DFT results

Compound & Symmetry & Case & Theory & Result & measured \\
\hline
In$_{4}$N$_{3}$P & P$\bar{4}$3m, no. 215 & - & GGA-PBEsol & shear modulus (Hill average) 41.72 GPa; Young's modulus (Hill average) 111.0 GPa; highest zone-centre vibration of the computed cell 488.0 cm⁻¹; energy of mixing from InP and InN in the F-43m structure 123.0 meV/atom; Poisson's ratio (Hill average) 0.331; Vickers hardness (empirical estimate) 6.299 GPa & - \\
zincblende BeS & - & +3% strain applied along the [111] axis & GGA-PBEsol & shear modulus (Hill average) 64.51 GPa; Young's modulus (Hill average) 156.2 GPa; energy relative to the unstrained cell 7.105 meV/atom; uniaxial stress, positive in tension 5.539 GPa; Poisson's ratio (Hill average) 0.210 & - \\
Ta3Ru2W & P4/mmm & - & MACE-MPA-0 (machine-learned potential) & shear modulus (Hill average) 81.19 GPa; Young's modulus (Hill average) 219.8 GPa; elastic constant C11 345.4 GPa; elastic constant C12 213.7 GPa; elastic constant C13 187.8 GPa; elastic constant C33 386.0 GPa & - \\
AlLuN$_{2}$ & P4/mmm, no. 123 & cell parameters taken from ScAlN$_{2}$ & GGA-PBE & shear modulus (Hill average) 204.8 GPa; Young's modulus (Hill average) 499.5 GPa; elastic constant C11 573.3 GPa; elastic constant C12 182.6 GPa; elastic constant C13 144.3 GPa & - \\
rocksalt ClRb & Fm$\bar{3}$m, no. 225 & under 0.5 GPa pressure & GGA-PBE & shear modulus (Hill average) 8.16 GPa; Young's modulus (Hill average) 21.06 GPa; elastic constant C11 38.22 GPa; elastic constant C12 6.07 GPa; elastic constant C44 4.99 GPa & ClRb (Fm-3m) at ambient pressure: C44 = 4.7 GPa (295 K); ClRb (cubic, Fm-3m) at ambient pressure: Young's modulus = 21 GPa (polycrystal, 293 K); ClRb (rock salt, Fm-3m) at ambient pressure: shear modulus = 7.61 GPa (298 K, Hill average from single-crystal stiffnesses, ultrasonic pulse), C11 = 36.45 GPa (single crystal), C12 = 6.2 GPa (single crystal) \\
ZnCd3Te4 & P-43m & - & GGA-PBEsol & shear modulus (Hill average) 15.91 GPa; Young's modulus (Hill average) 42.61 GPa; highest zone-centre vibration of the computed cell 168.9 cm⁻¹; energy of mixing from CdTe and ZnTe in the F-43m structure 6.781 meV/atom; Poisson's ratio (Hill average) 0.339; longitudinal speed of sound in a polycrystal 3.355 km/s & - \\
C$_{2}$SiTi & R3m, no. 160 & +2% strain applied along the [1$\bar{1}$00] axis & GGA-PBEsol & shear modulus (Hill average) 67.46 GPa; Young's modulus (Hill average) 180.1 GPa; energy relative to the unstrained cell 4.074 meV/atom; uniaxial stress, positive in tension 5.767 GPa; Poisson's ratio (Hill average) 0.335 & - \\
Y3Tl2Zn & P-3m1 & - & PET-OMAD-S (machine-learned potential) & shear modulus (Hill average) 23.30 GPa; Young's modulus (Hill average) 62.00 GPa; highest zone-centre vibration of the computed cell 152.6 cm⁻¹; energy of mixing from YTl and YZn in the Pm-3m structure -3.706 meV/atom; Poisson's ratio (Hill average) 0.330; longitudinal speed of sound in a polycrystal 3.328 km/s & - \\
rocksalt PbTe & Fm$\bar{3}$m, no. 225 & - & GGA-PBE & shear modulus (Hill average) 24.40 GPa; Young's modulus (Hill average) 60.75 GPa; elastic constant C11 106.8 GPa; elastic constant C12 6.05 GPa; elastic constant C44 14.32 GPa & shear modulus = 21.1 GPa (rock salt, ultrasonic sound velocity), Young's modulus = 54.1 GPa (300 K, ultrasonic pulse-echo), C11 = 105.3 GPa (rock salt, 300 K), C12 = 7.7 GPa (300 K), C44 = 13.43 GPa (rock salt, 300 K) \\
AlN$_{3}$ScY & P3m1, no. 156 & - & GGA-PBEsol & shear modulus (Hill average) 122.8 GPa; Young's modulus (Hill average) 306.7 GPa; elastic constant C11 371.9 GPa; elastic constant C12 131.2 GPa; elastic constant C13 97.96 GPa & - \\
Cu$_{2}$InSc & Fm$\bar{3}$m, no. 225 & cell parameters taken from TiCu$_{2}$In & PET-OMAD-S (machine-learned potential) & shear modulus (Hill average) 60.40 GPa; Young's modulus (Hill average) 158.8 GPa; elastic constant C11 183.3 GPa; elastic constant C12 122.9 GPa; elastic constant C44 95.83 GPa; Poisson's ratio (Hill average) 0.315 & - \\
Hg5Se4Te & I-4m2 & - & Stillinger-Weber (force field) & shear modulus (Hill average) 17.22 GPa; Young's modulus (Hill average) 46.23 GPa; elastic constant C11 72.13 GPa; elastic constant C12 32.71 GPa; elastic constant C13 40.80 GPa; elastic constant C33 67.13 GPa & - \\
B$_{4}$LaRu$_{6}$Y & P6/mmm, no. 191 & - & MACE-MPA-0 (machine-learned potential) & shear modulus (Hill average) 67.30 GPa; Young's modulus (Hill average) 179.5 GPa; elastic constant C11 264.3 GPa; elastic constant C12 148.9 GPa; elastic constant C13 111.2 GPa; elastic constant C33 348.4 GPa & - \\
NaCl-type SSn & - & - & GGA-PBE & shear modulus (Hill average) 31.50 GPa; Young's modulus (Hill average) 79.36 GPa; elastic constant C11 133.0 GPa; elastic constant C12 16.04 GPa; elastic constant C44 20.27 GPa; Poisson's ratio (Hill average) 0.260 & SSn (Pnma): shear modulus = 23.1 GPa (at room temperature, from the speeds of sound, on a sintered polycrystal), Young's modulus = 39.6 GPa (ultrasonic pulse echo), Poisson's ratio = 0.251 (polycrystal, 97% dense, ultrasonic longitudinal and transverse speeds) \\
CsBiSe2 & R-3m & - & PET-OMAD-S (machine-learned potential) & shear modulus (Hill average) 15.73 GPa; Young's modulus (Hill average) 40.44 GPa; elastic constant C11 51.99 GPa; elastic constant C12 14.74 GPa; elastic constant C13 23.99 GPa; elastic constant C33 55.33 GPa & - \\
chalcopyrite CuGaTe2 & I-42d & - & GGA-PBEsol & shear modulus (Hill average) 26.58 GPa; Young's modulus (Hill average) 68.88 GPa; elastic constant C11 79.38 GPa; elastic constant C12 45.02 GPa; elastic constant C13 44.59 GPa; elastic constant C33 78.52 GPa & Young's modulus = 60.4 GPa (chalcopyrite, ultrasound) \\
OTa & Pm$\bar{3}$m, no. 221 & - & PET-OMAD-S (machine-learned potential) & shear modulus (Hill average) 148.6 GPa; Young's modulus (Hill average) 376.6 GPa; elastic constant C11 532.5 GPa; elastic constant C12 137.8 GPa; elastic constant C44 122.8 GPa; Poisson's ratio (Hill average) 0.267 & - \\
Li$_{2}$O & Fm$\bar{3}$m, no. 225 & - & GGA-PBE & shear modulus (Hill average) 67.94 GPa; Young's modulus (Hill average) 158.6 GPa; elastic constant C11 202.6 GPa; elastic constant C12 17.98 GPa; elastic constant C44 55.25 GPa; Poisson's ratio (Hill average) 0.168 & Young's modulus = 140 GPa (ceramic), C11 = 202 GPa (300 K, inelastic neutron scattering), C12 = 21.5 GPa (300 K, inelastic neutron scattering), C44 = 67 GPa \\
zincblende SeZn & F$\bar{4}$3m, no. 216 & under 1 GPa pressure & GGA-PBEsol & shear modulus (Hill average) 28.70 GPa; Young's modulus (Hill average) 75.80 GPa; elastic constant C11 93.88 GPa; elastic constant C12 58.78 GPa; elastic constant C44 39.90 GPa & SeZn (F-43m) at ambient pressure: shear modulus = 29.1 GPa, C11 = 80 GPa (300 K); SeZn (cubic ZnS structure, F-43m) at ambient pressure: C44 = 44.1 GPa; SeZn (cubic, F-43m) at ambient pressure: Young's modulus = 67.2 GPa, C12 = 48.8 GPa (293 K) \\
zincblende BP & F$\bar{4}$3m, no. 216 & under 10 GPa pressure & GGA-PBEsol & shear modulus (Hill average) 175.0 GPa; Young's modulus (Hill average) 409.1 GPa; elastic constant C11 390.0 GPa; elastic constant C12 113.8 GPa; elastic constant C44 205.0 GPa & BP (F-43m) at ambient pressure: shear modulus = 157 GPa (polycrystal, derived from nanoindentation modulus and X-ray bulk modulus), Young's modulus = 324 GPa, C11 = 315 GPa (293 K), C12 = 100 GPa (293 K); BP (zincblende, F-43m) at ambient pressure: C44 = 160 GPa (298 K, Brillouin scattering) \\
Cd$_{4}$N & Pm$\bar{3}$m, no. 221 & - & PET-OMat-S (machine-learned potential) & shear modulus (Hill average) 9.97 GPa; Young's modulus (Hill average) 28.29 GPa; elastic constant C11 70.14 GPa; elastic constant C12 51.75 GPa; elastic constant C44 10.53 GPa; Poisson's ratio (Hill average) 0.418 & - \\
In4Sb3P & P-43m & - & GGA-PBEsol & shear modulus (Hill average) 22.42 GPa; Young's modulus (Hill average) 58.11 GPa; highest zone-centre vibration of the computed cell 274.0 cm⁻¹; energy of mixing from InP and InSb in the F-43m structure 33.27 meV/atom; Poisson's ratio (Hill average) 0.296; Vickers hardness (empirical estimate) 3.386 GPa & - \\
B1 SSr & - & - & PET-OMAD-S (machine-learned potential) & shear modulus (Hill average) 32.16 GPa; Young's modulus (Hill average) 79.83 GPa; elastic constant C11 117.0 GPa; elastic constant C12 18.60 GPa; elastic constant C44 24.03 GPa; highest zone-centre vibration of the computed cell 216.3 cm⁻¹ & - \\